DFT results

| formula | symmetry | system | theory | remark | result | lab value |
|---|---|---|---|---|---|---|
| AlMo<sub>3</sub> | No. 225 | constrained to the Fe<sub>3</sub>Al lattice | DFT (PBEsol) | - | electronic density of states near the Fermi level (within about 0.2 eV) 0.518 states/eV per atom; mean carrier speed at the Fermi energy 6.308 10⁵ m/s | - |
| KRbSiSe<sub>2</sub>S | No. 12 | - | r2SCAN+rVV10 | - | minimum Si–S interatomic distance 2.20 Å; minimum Si–Se interatomic distance 2.22 Å; minimum K–Se interatomic distance 3.29 Å; minimum Rb–Se interatomic distance 3.35 Å | - |
| ReCs<sub>2</sub>Br<sub>5</sub>Cl | No. 107 | - | r2SCAN+rVV10 | - | average spin moment per Re atom including induced moments 3 Bohr magnetons | - |
| NpY<sub>2</sub>Ca<sub>3</sub>N<sub>6</sub> | No. 12 | - | DFT (r2SCAN) | - | abs(m<sub>spin</sub>) on Np (SOC) 1.07 Bohr magnetons | - |
| ZnTi<sub>3</sub>C<sub>2</sub> MAX phase | - | - | DFT (r2SCAN) | - | C<sub>11</sub> 355 GPa; C<sub>12</sub> 90.6 GPa; C<sub>13</sub> 65.1 GPa; C<sub>33</sub> 264 GPa; C<sub>44</sub> 72.7 GPa | - |
| SnCuYSe<sub>3</sub> | No. 11 | - | DFT (r2SCAN) | - | hole effective mass at 7 degrees from the crystallographic c direction 0.86 m₀; m* of holes at 7° from the normal to (100) 1.2 m₀; b-axis hole effective mass 3.0 m₀ | - |
| NiScSi<sub>2</sub> | No. 63 | - | DFT (r2SCAN) | - | scandium 3d density of states at the Fermi energy per eV per scandium atom 0.62; nickel 3d density of states at the Fermi energy per eV per nickel atom 0.30; silicon 3p density of states at the Fermi energy per eV per silicon atom 0.18 | - |
| Pd<sub>6</sub>Ni<sub>5</sub>Fe | No. 10 | - | DFT (r2SCAN) | - | ρλ product along the least favorable axis 10.5 ×10⁻¹⁶ Ω m²; current spin polarisation P 65 % | - |
| orthorhombic SiP | No. 36 | nitrogen-on-phosphorus substitution, 4a site at x = 0, y = 0.11, z = 0.35, growth conditions giving the lowest defect formation energy | r2SCAN+rVV10 with HSE06 band edges | - | charge-state 0 formation energy (E<sub>F</sub> at the VB maximum) 1.48 eV | - |
| C4H22Cl3O10Pr | P-1 | - | r2SCAN+rVV10 | - | occupation n_5d per Pr atom 1.1; normalized first moment of the occupied Pr 5d projected density of states about the VBM -3.36 eV; occupation n_1s per H atom 0.5; normalized first moment of the occupied H 1s projected density of states about the VBM -5.81 eV; occupation n_2p per C atom 2.6; normalized first moment of the occupied C 2p projected density of states about the VBM -4.83 eV | - |
| cuprite (Cu<sub>2</sub>O) | - | fluorine-on-oxygen substitution, under the most favorable growth conditions for the defect | r2SCAN with HSE06 band edges | - | charge-state -1 formation energy (E<sub>F</sub> at the VB maximum) 2.36 eV | - |
| Ga<sub>2</sub>Zn<sub>15</sub>Ca<sub>2</sub> | No. 166 | - | DFT (r2SCAN) | - | reflectance at a wavelength of 450 nm 73 %; reflectance at a wavelength of 550 nm 71 %; reflectance at a wavelength of 633 nm 68 %; reflectance at a wavelength of 650 nm 68 % | - |
| Fe<sub>4</sub>NbP<sub>2</sub> | No. 136 | - | DFT (r2SCAN) | - | occupation n_4d per Nb atom 4.4; centre of gravity of the occupied Nb 4d states with respect to the Fermi energy -2.98 eV; occupation n_3d per Fe atom 6.8; centre of gravity of the occupied Fe 3d states with respect to the Fermi energy -2.67 eV; occupation n_3p per P atom 3.8; centre of gravity of the occupied P 3p states with respect to the Fermi energy -5.68 eV | - |
| ZnCuCa<sub>2</sub> | No. 160 | - | r2SCAN+D3(BJ) | - | lowest optical phonon frequency at Γ (imaginary shown as negative) 112.0 cm-1 | - |
| Bi<sub>2</sub>NdO<sub>4</sub>I | No. 123 | tellurium-on-iodine substitution, under the most favorable growth conditions for the defect | r2SCAN with HSE06 band edges | - | midgap formation energy 0.51 eV | - |
| TiGe<sub>2</sub>(001) on top of LaPt<sub>2</sub>(111) | - | - | r2SCAN+rVV10 | - | work of separation per unit area 2.76 J m⁻²; shortest interatomic distance across the interface 2.45 Å; junction contact potential 0.516 eV | - |
| AcIClF | R3m | - | r2SCAN shifted to the HSE06 gap + SOC | - | photon energy hν at the 1 per micron onset of direct absorption 4.42 eV; calculated absorption threshold measured from the band-gap energy 0.08 eV; photon energy hν at the 10 per micron onset of direct absorption 5.46 eV; direct-transition absorption coefficient α(589 nm) 0.00 per μm; η<sub>max</sub> of an ideal 0.5 μm thick solar cell (direct transitions only) 0.0 % | - |
| alpha-quartz SiO2 | P3221 | - | rigid-ion Morse (force field) | without LO-TO splitting | maximum zone-center phonon frequency (no LO-TO splitting) 1052 cm-1 | highest zone-centre phonon = 1157 cm⁻¹ (1.5 K, infrared reflectivity fit) |
| InLaRb<sub>2</sub>O<sub>4</sub> | No. 10 | - | WC | - | harmonic average of the effective mass of holes over crystal directions 1.474 m₀ | - |
| NbMnF<sub>6</sub> | No. 2 | - | r2SCAN+U | - | minimum Nb–F interatomic distance 1.96 Å; minimum Mn–F interatomic distance 2.10 Å | - |
| La5NbN6 | C2/m | - | DFT (r2SCAN) | - | ρλ product along the least favorable axis 24.3 ×10⁻¹⁶ Ω m² | - |
| MgGe2Br6 | C2/m | - | hybrid DFT (HSE06) | - | calculated electronic band gap of a single layer 3.41 eV | - |
| CsIrS2 | R3m, rhombohedral | - | DFT (r2SCAN) | - | lattice constant a 3.748 Å; unit cell dimension c 22.23 Å; ρ<sub>calc</sub> 7.169 g/cm^3; average distance from each atom to its closest neighbor 2.652 Å | - |
| ZnYAsO | No. 129 | hole carriers | r2SCAN + SOC | - | thermopower at 300 K for a doping level of 1e+18 cm⁻³ 537 uV/K; thermopower at 300 K for a doping level of 1e+19 cm⁻³ 349 uV/K; thermopower at 300 K for a doping level of 1e+20 cm⁻³ 192 uV/K; thermopower at 300 K for a doping level of 1e+21 cm⁻³ 60 uV/K | - |